Simulation summary

| crystal | symmetry | theory | result | experiment |
|---|---|---|---|---|
| phenacite-type MoLi2O4 | - | harmonic phonons in HSE06 (as a correction to r²SCAN's) | S_vib (298 K, HSE06) 130.2 J/(mol K); lattice heat capacity at 298 K from HSE06 harmonic phonons 126.0 J/(mol K); HSE06 ratio of the top to the bottom of the first phonon gap (1 if gapless) 1.14; HSE06 highest zone-center phonon frequency without the non-analytical correction 955 cm-1; largest imaginary phonon frequency (HSE06, given as negative, 0 if none) 0 cm-1; lowest ω_opt(Γ) from HSE06 (< 0 if imaginary) 60 cm-1 | standard entropy = 135.9 J/(mol K) (298.15 K, low-temperature calorimetry), heat capacity = 132.4 J/(mol K) (298.15 K, low-temperature calorimetry) |
| monoclinic Ga4MnO8 | C2/m, no. 12 | harmonic phonons in HSE06 (as a correction to r²SCAN's, with PBEsol+U's Born charges) | S_vib (298 K, HSE06) 211 J/(mol K); lattice heat capacity at 298 K from HSE06 harmonic phonons 233 J/(mol K); HSE06 ratio of the top to the bottom of the first phonon gap (1 if gapless) 1; HSE06 highest zone-center phonon frequency without the non-analytical correction 806 cm-1; largest imaginary phonon frequency (HSE06, given as negative, 0 if none) 0 cm-1; lowest ω_opt(Γ) from HSE06 (< 0 if imaginary) 112 cm-1 | - |
| monoclinic Pt3MgO6 | C2/m, no. 12 | harmonic phonons in HSE06 (as a correction to r²SCAN's) | S_vib (298 K, HSE06) 173 J/(mol K); lattice heat capacity at 298 K from HSE06 harmonic phonons 179 J/(mol K); HSE06 ratio of the top to the bottom of the first phonon gap (1 if gapless) 1.04; HSE06 highest zone-center phonon frequency without the non-analytical correction 662 cm-1; largest imaginary phonon frequency (HSE06, given as negative, 0 if none) 0 cm-1; lowest ω_opt(Γ) from HSE06 (< 0 if imaginary) 109 cm-1 | - |
| CaLu2O4 | Pnma | harmonic phonons in HSE06 (as a correction to r²SCAN's) | S_vib (298 K, HSE06) 163.1 J/(mol K); lattice heat capacity at 298 K from HSE06 harmonic phonons 144.2 J/(mol K); HSE06 ratio of the top to the bottom of the first phonon gap (1 if gapless) 1.1; HSE06 highest zone-center phonon frequency without the non-analytical correction 667 cm-1; largest imaginary phonon frequency (HSE06, given as negative, 0 if none) 0 cm-1; lowest ω_opt(Γ) from HSE06 (< 0 if imaginary) 33 cm-1 | - |
| CuCr2O4 | I41/amd | HSE06, harmonic | S_vib (298 K, HSE06) 110.6 J/(mol K); HSE06 ratio of the top to the bottom of the first phonon gap (1 if gapless) 1; HSE06 highest zone-center phonon frequency without the non-analytical correction 683 cm-1; largest imaginary phonon frequency (HSE06, given as negative, 0 if none) 0 cm-1; lowest ω_opt(Γ) from HSE06 (< 0 if imaginary) 65 cm-1; average vibrational frequency calculated with the HSE06 hybrid functional 400 cm-1 | standard entropy = 129.8 J/(mol K) (298 K) |
| rhombohedral LuAlB2O6 | R-3, no. 148 | harmonic phonons in HSE06 (as a correction to r²SCAN's) | S_vib (298 K, HSE06) 134 J/(mol K); lattice heat capacity at 298 K from HSE06 harmonic phonons 150 J/(mol K); HSE06 ratio of the top to the bottom of the first phonon gap (1 if gapless) 1.12; HSE06 highest zone-center phonon frequency without the non-analytical correction 1282 cm-1; largest imaginary phonon frequency (HSE06, given as negative, 0 if none) 0 cm-1; lowest ω_opt(Γ) from HSE06 (< 0 if imaginary) 144 cm-1 | - |
| hexagonal GaInO3 | P63/mmc, no. 194 | harmonic phonons in HSE06 (as a correction to r²SCAN's) | S_vib (298 K, HSE06) 92.5 J/(mol K); lattice heat capacity at 298 K from HSE06 harmonic phonons 95.0 J/(mol K); HSE06 ratio of the top to the bottom of the first phonon gap (1 if gapless) 1; HSE06 highest zone-center phonon frequency without the non-analytical correction 679 cm-1; largest imaginary phonon frequency (HSE06, given as negative, 0 if none) 0 cm-1; lowest ω_opt(Γ) from HSE06 (< 0 if imaginary) 87 cm-1 | - |
| tetragonal TiCu2Rb2S4 | P42/mcm, no. 132 | harmonic phonons in HSE06 (as a correction to r²SCAN's) | S_vib (298 K, HSE06) 319.5 J/(mol K); lattice heat capacity at 298 K from HSE06 harmonic phonons 206.1 J/(mol K); HSE06 ratio of the top to the bottom of the first phonon gap (1 if gapless) 1.06; HSE06 highest zone-center phonon frequency without the non-analytical correction 456 cm-1; largest imaginary phonon frequency (HSE06, given as negative, 0 if none) 0 cm-1; lowest ω_opt(Γ) from HSE06 (< 0 if imaginary) 36 cm-1 | - |
| SrCrO4 | I41/a | harmonic phonons in HSE06 (as a correction to r²SCAN's) | S_vib (298 K, HSE06) 133.8 J/(mol K); lattice heat capacity at 298 K from HSE06 harmonic phonons 109.8 J/(mol K); HSE06 ratio of the top to the bottom of the first phonon gap (1 if gapless) 1.49; HSE06 highest zone-center phonon frequency without the non-analytical correction 971 cm-1; largest imaginary phonon frequency (HSE06, given as negative, 0 if none) 0 cm-1; lowest ω_opt(Γ) from HSE06 (< 0 if imaginary) 92 cm-1 | SrCrO4 (P21/c): highest zone-centre phonon = 970 cm⁻¹ (single crystal, Raman spectroscopy) |
| monoclinic Mo4Lu2O15 | P21/c, no. 14 | harmonic phonons in HSE06 (as a correction to r²SCAN's) | S_vib (298 K, HSE06) 466 J/(mol K); lattice heat capacity at 298 K from HSE06 harmonic phonons 386 J/(mol K); HSE06 ratio of the top to the bottom of the first phonon gap (1 if gapless) 1.75; HSE06 highest zone-center phonon frequency without the non-analytical correction 1015 cm-1; largest imaginary phonon frequency (HSE06, given as negative, 0 if none) 0 cm-1; lowest ω_opt(Γ) from HSE06 (< 0 if imaginary) 58 cm-1 | - |
| perovskite VYO3 | Pnma, no. 62 | harmonic phonons in HSE06 (with PBEsol+U's Born charges) | S_vib (298 K, HSE06) 88.5 J/(mol K); lattice heat capacity at 298 K from HSE06 harmonic phonons 95.5 J/(mol K); HSE06 ratio of the top to the bottom of the first phonon gap (1 if gapless) 1.09; HSE06 highest zone-center phonon frequency without the non-analytical correction 695 cm-1; largest imaginary phonon frequency (HSE06, given as negative, 0 if none) 0 cm-1; lowest ω_opt(Γ) from HSE06 (< 0 if imaginary) 117 cm-1 | - |
| rhombohedral PtMgO3 | R3c, no. 161 | harmonic phonons in HSE06 (as a correction to r²SCAN's) | S_vib (298 K, HSE06) 75.0 J/(mol K); lattice heat capacity at 298 K from HSE06 harmonic phonons 88.0 J/(mol K); HSE06 ratio of the top to the bottom of the first phonon gap (1 if gapless) 1.1; HSE06 highest zone-center phonon frequency without the non-analytical correction 690 cm-1; largest imaginary phonon frequency (HSE06, given as negative, 0 if none) 0 cm-1; lowest ω_opt(Γ) from HSE06 (< 0 if imaginary) 206 cm-1 | - |
| Li2CdGeO4 | Pmn21 | harmonic phonons in HSE06 (as a correction to r²SCAN's) | S_vib (298 K, HSE06) 146.4 J/(mol K); lattice heat capacity at 298 K from HSE06 harmonic phonons 147.2 J/(mol K); HSE06 ratio of the top to the bottom of the first phonon gap (1 if gapless) 1.09; HSE06 highest zone-center phonon frequency without the non-analytical correction 781 cm-1; largest imaginary phonon frequency (HSE06, given as negative, 0 if none) 0 cm-1; lowest ω_opt(Γ) from HSE06 (< 0 if imaginary) 75 cm-1 | - |
| willemite (Zn2SiO4) | - | harmonic phonons in HSE06 (as a correction to r²SCAN's) | S_vib (298 K, HSE06) 127.4 J/(mol K); lattice heat capacity at 298 K from HSE06 harmonic phonons 122.5 J/(mol K); HSE06 ratio of the top to the bottom of the first phonon gap (1 if gapless) 1.16; HSE06 highest zone-center phonon frequency without the non-analytical correction 981 cm-1; largest imaginary phonon frequency (HSE06, given as negative, 0 if none) 0 cm-1; lowest ω_opt(Γ) from HSE06 (< 0 if imaginary) 78 cm-1 | standard entropy = 31.4 cal/(mol K) (single crystal, 298.15 K), heat capacity = 29.48 cal/(mol K) (single crystal, 298.15 K) |
| Mg2HgZnS4 | I-42m | harmonic phonons in HSE06 (as a correction to r²SCAN's) | S_vib (298 K, HSE06) 244.0 J/(mol K); lattice heat capacity at 298 K from HSE06 harmonic phonons 179.2 J/(mol K); HSE06 ratio of the top to the bottom of the first phonon gap (1 if gapless) 1.03; HSE06 highest zone-center phonon frequency without the non-analytical correction 345 cm-1; largest imaginary phonon frequency (HSE06, given as negative, 0 if none) 0 cm-1; lowest ω_opt(Γ) from HSE06 (< 0 if imaginary) 54 cm-1 | - |
| Cu2ZnGeTe3S | Cm | HSE06, harmonic | S_vib (298 K, HSE06) 307.2 J/(mol K); HSE06 ratio of the top to the bottom of the first phonon gap (1 if gapless) 1.17; HSE06 highest zone-center phonon frequency without the non-analytical correction 326 cm-1; largest imaginary phonon frequency (HSE06, given as negative, 0 if none) 0 cm-1; lowest ω_opt(Γ) from HSE06 (< 0 if imaginary) 58 cm-1; average vibrational frequency calculated with the HSE06 hybrid functional 146 cm-1 | - |
| monoclinic Mg2TeO5 | C2/c, no. 15 | harmonic phonons in HSE06 (as a correction to r²SCAN's) | S_vib (298 K, HSE06) 123.2 J/(mol K); lattice heat capacity at 298 K from HSE06 harmonic phonons 142.4 J/(mol K); HSE06 ratio of the top to the bottom of the first phonon gap (1 if gapless) 1; HSE06 highest zone-center phonon frequency without the non-analytical correction 790 cm-1; largest imaginary phonon frequency (HSE06, given as negative, 0 if none) 0 cm-1; lowest ω_opt(Γ) from HSE06 (< 0 if imaginary) 152 cm-1 | - |
| delafossite AlCuO2 | R-3m, no. 166 | harmonic phonons in HSE06 (as a correction to r²SCAN's) | S_vib (298 K, HSE06) 64.4 J/(mol K); lattice heat capacity at 298 K from HSE06 harmonic phonons 70.4 J/(mol K); HSE06 ratio of the top to the bottom of the first phonon gap (1 if gapless) 1; HSE06 highest zone-center phonon frequency without the non-analytical correction 773 cm-1; largest imaginary phonon frequency (HSE06, given as negative, 0 if none) 0 cm-1; lowest ω_opt(Γ) from HSE06 (< 0 if imaginary) 152 cm-1 | standard entropy = 67 J/(mol K) (298 K), highest zone-centre phonon = 767 cm⁻¹ (delafossite, powder, Raman spectroscopy) |
| beta-VTeO4 | P21/c, no. 14 | harmonic phonons in HSE06+D3 (with PBEsol+U's Born charges) | S_vib (298 K, HSE06) 114.0 J/(mol K); lattice heat capacity at 298 K from HSE06 harmonic phonons 108.0 J/(mol K); lowest phonon frequency at cell-doubling wavevectors (HSE06, negative if imaginary) 29 cm-1; HSE06 ratio of the top to the bottom of the first phonon gap (1 if gapless) 1.04; HSE06 highest zone-center phonon frequency without the non-analytical correction 981 cm-1; largest imaginary phonon frequency (HSE06, given as negative, 0 if none) 0 cm-1 | - |
| Ge3P4 | P-43m | harmonic phonons in HSE06 (as a correction to r²SCAN's) | S_vib (298 K, HSE06) 181.3 J/(mol K); lattice heat capacity at 298 K from HSE06 harmonic phonons 152.6 J/(mol K); HSE06 ratio of the top to the bottom of the first phonon gap (1 if gapless) 1.09; HSE06 highest zone-center phonon frequency without the non-analytical correction 382 cm-1; largest imaginary phonon frequency (HSE06, given as negative, 0 if none) 0 cm-1; lowest ω_opt(Γ) from HSE06 (< 0 if imaginary) 107 cm-1 | - |
| trigonal ZnMg2As2 | P3m1, no. 156 | harmonic phonons in HSE06 (as a correction to r²SCAN's) | S_vib (298 K, HSE06) 169.5 J/(mol K); lattice heat capacity at 298 K from HSE06 harmonic phonons 117.0 J/(mol K); HSE06 ratio of the top to the bottom of the first phonon gap (1 if gapless) 1.05; HSE06 highest zone-center phonon frequency without the non-analytical correction 303 cm-1; largest imaginary phonon frequency (HSE06, given as negative, 0 if none) 0 cm-1; lowest ω_opt(Γ) from HSE06 (< 0 if imaginary) 94 cm-1 | - |